Calculated properties

the RPA on the volume (on r2SCAN's orbitals) run on SiO2 (silica) [R-3] finished: V0 (RPA) = 17.56 A^3/atom [measured: SiO2 (P3221): volume = 12.55 Å³/atom (diffraction)]